Computed values

Crystal & Symmetry & Theory & Result & lab value \\
\hline
ZrFeP & Pnma & r2SCAN meta-GGA & T_MFA 969 K; width of the magnon spectrum 386 meV; maximum spin-wave velocity 52 km s⁻¹; spin-wave velocity along the slowest direction 28 km s⁻¹ & - \\
K2Mn(SeO4)2·2H2O & P-1 & r²SCAN+U & T_MFA 16 K; Weiss temperature θ_W -16 K & - \\
AgCrS2 (silver chromium disulfide) & R3m & r2SCAN meta-GGA & T_MFA 114 K; Weiss temperature θ_W 114 K; width of the magnon spectrum 35 meV & Curie-Weiss temperature -55 K \\
VO2Te & C2/m & r2SCAN meta-GGA & T_MFA 287 K; Weiss temperature θ_W 287 K; width of the magnon spectrum 207 meV & - \\
K2TcCl6 (potassium hexachlorotechnetate) & Fm-3m & r²SCAN+rVV10 & T_MFA 26 K; Weiss temperature θ_W -78 K; width of the magnon spectrum 9.0 meV; maximum spin-wave velocity 6.6 km s⁻¹ & Curie-Weiss temperature -87 K (face-centred cubic, K2PtCl6 type) \\
MnNa6Br6Cl2 & Fm-3m & r²SCAN+U+rVV10 & T_MFA 1.3 K; Weiss temperature θ_W -3.9 K; width of the magnon spectrum 0.27 meV & - \\
Sc3I7Cl & Cm & r2SCAN meta-GGA & T_MFA 120 K; Weiss temperature θ_W 120 K; width of the magnon spectrum 124 meV & - \\
Mg14ZnCoO16 & Pmmm & r2SCAN meta-GGA & T_MFA 185 K; Weiss temperature θ_W -173 K; width of the magnon spectrum 33 meV; maximum spin-wave velocity 21 km s⁻¹; spin-wave velocity along the slowest direction 0.45 km s⁻¹ & - \\
NbGa4O8 & C2/m & r2SCAN meta-GGA & T_MFA 149 K; Weiss temperature θ_W -146 K; width of the magnon spectrum 195 meV; maximum spin-wave velocity 88 km s⁻¹ & - \\
FeVP2O8F2 & P-1 & r²SCAN+U & T_MFA 32 K; Weiss temperature θ_W -33 K; width of the magnon spectrum 3.4 meV; maximum spin-wave velocity 2.4 km s⁻¹; spin-wave velocity along the slowest direction 0.28 km s⁻¹ & - \\
Y5Si2Bi & I4/mcm & r2SCAN meta-GGA & T_MFA 209 K; Weiss temperature θ_W 203 K; width of the magnon spectrum 423 meV & - \\
CoS6F2 & P-1 & r²SCAN+rVV10 & T_MFA 28 K; Weiss temperature θ_W -28 K; width of the magnon spectrum 4.9 meV; maximum spin-wave velocity 2.7 km s⁻¹ & - \\
CrVP2O8F2 & P-1 & r²SCAN+U & T_MFA 17 K; Weiss temperature θ_W 17 K & - \\
BaSrMnS3 & Cmcm & r2SCAN meta-GGA & T_MFA 189 K; Weiss temperature θ_W -245 K; width of the magnon spectrum 23 meV; maximum spin-wave velocity 14 km s⁻¹; spin-wave velocity along the slowest direction 1.3 km s⁻¹ & - \\
C4H8CuN4O8 & C2/c & r²SCAN+rVV10 & T_MFA 21 K; Weiss temperature θ_W -21 K; width of the magnon spectrum 11 meV; maximum spin-wave velocity 9.3 km s⁻¹ & - \\
FeSrF5 & Cm & r²SCAN+U & T_MFA 183 K; Weiss temperature θ_W -183 K; width of the magnon spectrum 19 meV; maximum spin-wave velocity 11 km s⁻¹ & - \\